Calculations on TiIrRhPt [Pmmm] (-1.5% uniaxial strain along [100]) with hybrid DFT (HSE06) yield a lowest ω_opt(Γ) (< 0 if imaginary) of 124.1 cm^-1.
Calculations on cubic Ni₆PtSb [No. 225] with DFT (r2SCAN) yield a Vzz at the Ni nucleus of -3.85 ×10²¹ V/m², an EFG asymmetry parameter η at the Ni site of 0.93, a Ni quadrupolar coupling magnitude of 15.1 MHz, a highest-frequency Ni NQR line of 8.56 MHz, a Vzz at the Pt nucleus of 0.00 ×10²¹ V/m² and a Vzz at the Sb nucleus of 0.00 ×10²¹ V/m².
Calculations on orthorhombic BiCuSnS₄ [No. 74] with HSE06 + SOC yield a number density of carriers of each sign without doping at 300 K of 5.7e+16 per cm³, a number density of carriers of each sign without doping at 600 K of 2.9e+18 per cm³ and a number density of carriers of each sign without doping at 900 K of 1.5e+19 per cm³.
Calculations on monoclinic TiV₃O₈ [No. 9] with r2SCAN+U yield a Curie temperature of 40 K, a magnetic transition temperature from mean-field theory (MFT) of 133 K, a θCW of 126 K and a magnon bandwidth W of 131 meV.
Calculations on the Cd vacancy (V_Cd) in monoclinic Cd₂Ge₂As₃P [No. 5] (at the defect's most favorable μ limit) with r2SCAN+rVV10 with HSE06 band edges (remark: further charges may be stable) yield a ΔEf(q = +2) with the Fermi energy at the VBM of 2.51 eV, a ΔEf(q = 0) with the Fermi energy at the VBM of 2.19 eV and a ΔEf(q = -2) with the Fermi energy at the VBM of 2.34 eV.
Calculations on N on O's site in Bi2O2(TeO3) [Aem2] (site 8d at 0.43 0.14 0.21, in the growth that favours it most) with r2SCAN+rVV10 with HSE06 band edges yield a ΔEf(q = +1) with the Fermi energy at the VBM of 2.48 eV, a ΔEf(q = 0) with the Fermi energy at the VBM of 3.76 eV and a ΔEf(q = -1) with the Fermi energy at the VBM of 4.65 eV.
Calculations on holes in Cs3CdBr5 [I4/mcm] with r2SCAN + SOC (remark: The holes are so heavy that they may hop rather than move in bands, which the calculation assumes) yield a Seebeck coefficient at 300 K and a carrier concentration of 1e+18 cm⁻³ of 734 μV/K, a Seebeck coefficient at 300 K and a carrier concentration of 1e+19 cm⁻³ of 536 μV/K, a Seebeck coefficient at 300 K and a carrier concentration of 1e+20 cm⁻³ of 339 μV/K and a Seebeck coefficient at 300 K and a carrier concentration of 1e+21 cm⁻³ of 140 μV/K.
Calculations on a random alloy of Cu2Cd0.667Mg0.333SiSe4 [Pmn21] with DFT (r2SCAN) yield an average nearest-neighbor distance d(Cd–Se) of 2.66 angstrom and an average nearest-neighbor distance d(Mg–Se) of 2.60 angstrom.
With r2SCAN+rVV10, we obtain for monoclinic MgGa₂Br₄ [No. 12] an energy above hull (E_hull) of 88 meV atom⁻¹, a cohesive energy per atom of 2.98 eV atom⁻¹ and a mass density of 4.11 g/cc.
With DFT (r2SCAN), we obtain for IrZn7 [Fm-3m] a real dielectric function ε1(633 nm) of -7.2 and an imaginary dielectric function ε2(633 nm) of 21.
With r2SCAN with HSE06 band edges, we obtain for the S vacancy (V_S) in orthorhombic BaRh₂Ge₄S₆ [No. 61] (8c site (0.0, 0.55, 0.0)) an emission FWHM at 300 K for hole capture in charge state -2 of 0.30 eV.
Calculations on cubic Ca₃Al₂Ge₃O₁₂ [No. 230] with DFT (r2SCAN) (remark: without LO-TO splitting) yield a highest optical phonon frequency at Γ of 845 cm^-1.
With HSE06+BSE, we obtain for monoclinic AlB₂N₃ [No. 8] a binding energy Eb of the lowest-energy direct exciton of 0.373 eV, a spectral position of the lowest-energy bright exciton of 4.217 eV and a RI at 589 nm (incl. excitons) of 2.302.
Calculations on La6PdAg2 [Amm2] with DFT (r2SCAN) yield a maximum ρλ over the transport axes of 40.1 ×10⁻¹⁶ Ω m² and a current spin polarisation P of 13 %.
Calculations on amorphous Al₁₅.₂Hf₁₄.₄Mg₉.₄O₆₁ with r2SCAN+rVV10 (remark: a learned potential made the glass; this method failed its lab check; its conductivities tend to be low) yield an Allen–Feldman (AF) thermal conductivity at T = 300 K of 0.969 W m⁻¹ K⁻¹ and a Dth at 300 K of 0.374 mm²/s.
Calculations on tetragonal Ca₂SnGeO₆ [No. 87] with rigid-ion Morse (force field) yield a cell volume per atom of 11.5 A^3/atom.
Calculations on orthorhombic LiInZrSe₃ [No. 63] with DFT (r2SCAN) yield a nearest-neighbour Li–Se distance of 2.48 angstrom, a nearest-neighbour Zr–Se distance of 2.70 angstrom and a nearest-neighbour In–Se distance of 3.01 angstrom.
With DFT (PBEsol), we obtain for Sc3AlN4 [Pm-3m] (-0.75% uniaxial strain along [001]) a lowest ω_opt(Γ) (< 0 if imaginary) of -31.39 cm^-1.
Calculations on tetragonal LaY₄Cu₅ [No. 123] with DFT (r2SCAN) yield a formation enthalpy of -0.20 eV atom⁻¹.
Calculations on F at the Se position (F_Se) in cristobalite-like GeSe₂ [No. 122] with hybrid DFT (HSE06) yield an emission bandwidth at 300 K for electron capture by a center of charge 0 of 0.46 eV.
With r2SCAN + SOC, we obtain for tetragonal Mg₂TiFeRh₄ [No. 123] a MCA constant of -0.37 MJ/m³, a magnetic anisotropy energy (MAE) of -0.26 meV per magnetic atom and a spin magnetisation of 0.44 T.
Calculations on trigonal CoPtF₆ [No. 163] with r2SCAN+U yield a volume magnetization μ0M of 0.36 T.
With hybrid DFT (HSE06), we obtain for tetragonal TaNbCo₂Si₄ [No. 115] (remark: doubtful: it includes the strain energy of another functional's geometry) a formation enthalpy of -0.13 eV atom⁻¹.
With r2SCAN shifted to the HSE06 gap, we obtain for monoclinic Na₅TlS₄ [No. 11] a RI at 589 nm (along b) of 2.24, a n (E ∥ c, λ = 589 nm) of 2.26 and a refractive index at 589 nm for light polarized along a of 2.35.
Calculations on Fe3PtP4 [Pm] with DFT (r2SCAN) yield an elastic constant C11 of 411 GPa, an elastic constant C12 of 95.5 GPa, an elastic constant C13 of 120 GPa, an elastic constant C22 of 334 GPa, an elastic constant C23 of 140 GPa and an elastic constant C33 of 350 GPa.
With DFT (r2SCAN), we obtain for Y2RuO5 [P63/mmc] a cell volume per atom of 13.4 A^3/atom.
With PBEsol+DMFT, we obtain for cubic Pb₂FeNbO₆ [No. 225] (constrained to the Pb₂AlNbO₆ lattice) a theoretical band-gap energy of 1.88 eV. In experiments on unstrained PbFe0.5Nb0.5O3 (perovskite, Cm), the band gap is 2.55 eV (powder, UV-Vis spectroscopy).
Calculations on MnRh2In [P4/mmm] (-2% biaxial strain in the (001) plane) with DFT (PBEsol) (remark: without LO-TO splitting) yield a highest optical phonon frequency at Γ of 257 cm^-1.
Calculations on NiAl(110) in contact with C-ended W₂C(110) with r2SCAN+rVV10 yield an interface separation energy of 2.83 J/m², a work of adhesion (capped at twice the metal surface energy) of 2.83 J/m², a contact angle θ of 65 degrees and an interfacial separation of 1.63 angstrom.
With DFT (r2SCAN), we obtain for the (110) surface of cubic Pt₂Ga [No. 225] an electron work function of 5.12 eV.
With DFT (r2SCAN), we obtain for the (100) surface of CaGeO3 perovskite [Pnma] (5.3 Å film) an average nearest-neighbor distance of 1.906 angstrom, a height difference between the highest and lowest nuclei in the film of 4.533 angstrom and a shortest interatomic distance of 1.746 angstrom.
Calculations on Na2BaMnCl8 [P2/m] with r2SCAN+U+rVV10 yield an energy above hull (E_hull) of 82 meV atom⁻¹ and a mass density of 2.89 g/cc.